Calculated properties

| Crystal | Space group | System | observed | Functional | Remark | Result |
|---|---|---|---|---|---|---|
| C2 Ga1 Ni1 W4 | P-6m2, #187 | using the V4NiGaC2 cell parameters | - | r2SCAN+rVV10 | - | near-Fermi-level density of states (DOS, window half-width ≈ 0.2 eV) 0.703 states/eV per atom |
| lanthanum tritelluride | Cmcm, #63 | - | - | HSE06+SOC | - | relaxation-time-normalized electrical conductivity of the undoped crystal parallel to the a axis at 300 K 1100 ×10¹⁸ per Ω m s; relaxation-time-normalized electrical conductivity of the undoped crystal parallel to the a axis at 600 K 1100 ×10¹⁸ per Ω m s; relaxation-time-normalized electrical conductivity of the undoped crystal parallel to the a axis at 900 K 1100 ×10¹⁸ per Ω m s |
| Co2 Yb1 | I4_1/amd, #141 | - | Co2 Yb1 (Fd-3m): volume 15.04 Å³/atom (diffraction) | DFT (PBEsol) | doubtful | mean atomic volume 14.3 Å^3/atom |
| Pd2 Sn4 Sr1 | Pnma, #62 | - | - | r2SCAN meta-GGA | - | Bader volume averaged over Sr sites 18.6 Å³; Bader volume averaged over Pd sites 22.3 Å³; Bader volume averaged over Sn sites 24.8 Å³ |
| Ag1 Al1 Hg2 S4 | I-42m, #121 | N_S defect | - | HSE06 hybrid DFT | further charges may be stable | (+1/-1) charge transition level above the VBM 0.53 eV; (+1/-1) charge transition level below the CBM 1.03 eV |
| Y2VO5 | C2/c | - | - | PBEsol+DMFT | - | largest persistent d-electron local moment in the paramagnet 0.965 μB; largest instantaneous d-shell magnetic moment 1.558 μB |
| Pa-3 RuSe2(100) on Fdd2 Sr3P4(100) | - | - | - | r2SCAN+rVV10 | - | d_min (film–substrate) 2.30 Å |
| Bi4 Ca2 Pd3 | I4/mmm, #139 | - | - | r2SCAN+rVV10 | - | palladium 4d occupation number per atom 9.4; palladium 4d band centre (filled states only, Fermi level at zero) -3.18 eV; bismuth 6s occupation number per atom 1.8; bismuth 6s band centre (filled states only, Fermi level at zero) -11.20 eV; bismuth 6p occupation number per atom 3.6; bismuth 6p band centre (filled states only, Fermi level at zero) -3.01 eV |
| cesium uranyl tetrachloride | C2/m, #12 | +2.25% biaxial strain parallel to (001) | unstrained Cs2UO2Cl4 (C2/m): refractive index 1.695 (at 589 nm, greatest principal value) | DFT (PBEsol) | - | lowest zone-center optical phonon frequency (negative if imaginary) 32.70 cm-1; direction-averaged optical dielectric constant 2.931; mean long-wavelength refractive index 1.712 |
| Br4 C6 Na1 O2 | P2_1/c, #14 | - | - | r2SCAN+rVV10 | - | formation energy from the elements -0.27 eV atom⁻¹ |
| SrAg2SnS4 | I222 | 119Sn Mössbauer spectrum | - | r2SCAN meta-GGA | - | isomeric shift of Sn referred to CaSnO3 or SnO2 1.36 mm/s; ΔEQ(Sn) -0.05 mm/s; electric field gradient Vzz at Sn 0.56 ×10²¹ V/m²; EFG asymmetry (Sn) 0.10 |
| tellurium(IV) oxide(010) | Ima2, #46 | top layer O, then TeO2, from the bulk band edges | - | r2SCAN meta-GGA | - | CBM depth below vacuum 3.92 eV |
| SrLa2TeO7 | P21/c | - | - | r2SCAN meta-GGA | - | closest Te–O contact distance 1.91 Å; closest La–O contact distance 2.33 Å; closest Sr–O contact distance 2.53 Å |
| Ga1 Rh1 Sc1 | P-6m2, #187 | - | - | LAK | - | formation energy from the elements -0.83 eV atom⁻¹ |
| Ag2 P1 Pt3 | P4_332, #212 | - | - | DFT (PBEsol) | - | formation energy from the elements -0.28 eV atom⁻¹ |
| 1T-hafnium(IV) sulfide | - | under 1.5 GPa pressure | - | HSE06+D3(BJ) | - | calculated minimum direct band gap 2.699 eV |
| HfTaCu2Ge4 | P4mm | - | - | r2SCAN meta-GGA | - | electronic density of states at the Fermi level N(EF) 0.17 per eV per atom |
| Au2 Li1 Mg1 Sr1 | I-4m2, #119 | - | - | r2SCAN meta-GGA | - | ħω_p 4.97 eV; RMS Fermi velocity 7.16 ×10⁵ m/s; ρ0 × λ 15.8 ×10⁻¹⁶ Ω m²; minimum plasma frequency 4.48 eV; largest principal plasma frequency 5.81 eV; best-axis ρλ 12.8 ×10⁻¹⁶ Ω m² |
| Hf5 In4 Zn1 | P4/mmm, #123 | - | - | r2SCAN meta-GGA | - | imaginary part of the interband dielectric function at 0.5 eV 53; imaginary part of the interband dielectric function at 0.75 eV 38; imaginary part of the interband dielectric function at 1 eV 23; imaginary part of the interband dielectric function at 1.25 eV 18; imaginary part of the interband dielectric function at 1.5 eV 19; imaginary part of the interband dielectric function at 2 eV 17 |
| Sr(111) on CaF2(111) (fluorite structure) | - | - | - | r2SCAN+rVV10 with HSE06 band edges | - | Ec − EF at the interface 1.58 eV |
| F9 K3 Ni1 Zn2 | P-3m1, #164 | - | - | r2SCAN+U | - | E_hull 2 meV/atom; density 4.03 g/cm³ |
| Ba1 Ce1 N2 | P6_3/mmc, #194 | - | - | r2SCAN meta-GGA | - | electric field gradient Vzz at N 1.03 ×10²¹ V/m²; EFG asymmetry (N) 0.00; abs(CQ) for N 0.510 MHz; N NQR frequency ν_NQR (highest line) 0.382 MHz |
| Cs1 Na1 S1 | P4/nmm, #129 | - | - | r2SCAN+rVV10 | - | shear elastic modulus 12 GPa; elastic modulus 32 GPa |
| Ga1 In3 La8 | Cmc2_1, #36 | - | - | r2SCAN meta-GGA | - | Bader volume averaged over La sites 28.7 Å³; Bader volume averaged over In sites 40.6 Å³; Bader volume averaged over Ga sites 35.0 Å³ |
| YRh2Si2 | P4/nmm | - | - | r2SCAN meta-GGA | - | average Y Bader charge 1.79 e; average Rh Bader charge -1.39 e; average Si Bader charge 0.49 e |
| Ba5 Bi3 O1 | I4/mcm, #140 | - | - | r2SCAN+rVV10 | - | total magnetic moment per atom 0.00 μ_B/atom |
| Lu1 Na9 S12 Si4 | C2, #5 | - | - | HSE06 hybrid DFT | - | calculated band-gap energy (incl. SOC) 3.80 eV |
| LuFeO3 | P63cm | - | - | r2SCAN+U | - | bulk/shear modulus ratio 2.23; longitudinal sound velocity 6.09 km/s; shear sound velocity 3.23 km/s; average speed of sound 3.61 km/s; characteristic Debye temperature Θ 469 K; minimum phonon thermal conductivity 1.3 W/m·K |
| strontium dioxide | I4/mmm, #139 | holes | - | r2SCAN+SOC | - | thermoelectric power (TEP) at 600 K with doping of 1e+18 per cubic centimetre 813 uV/K; thermoelectric power (TEP) at 600 K with doping of 1e+19 per cubic centimetre 615 uV/K; thermoelectric power (TEP) at 600 K with doping of 1e+20 per cubic centimetre 417 uV/K; thermoelectric power (TEP) at 600 K with doping of 1e+21 per cubic centimetre 228 uV/K |
| Mg3 O4 Zn1 | Pmn2_1, #31 | - | - | a hybrid's calculation of manganese's light (HSE06 ΔSCF on r2SCAN+U's structure, scaled to measurement) | - | Mn²⁺ emission energy 2.32 eV |
| Sn2Ge7CSi2 | P1 | - | - | SevenNet-0 (machine-learned potential) | - | formation energy from the elements 0.21 eV atom⁻¹ |
| La2FeGe4 | Amm2 | - | - | HSE06 hybrid DFT | - | near-Fermi-level density of states (DOS, window half-width ≈ 0.4 eV) 0.288 states/eV per atom; spin polarization near the Fermi level -7.14 %; maximum site-projected spin moment 2.653 μB |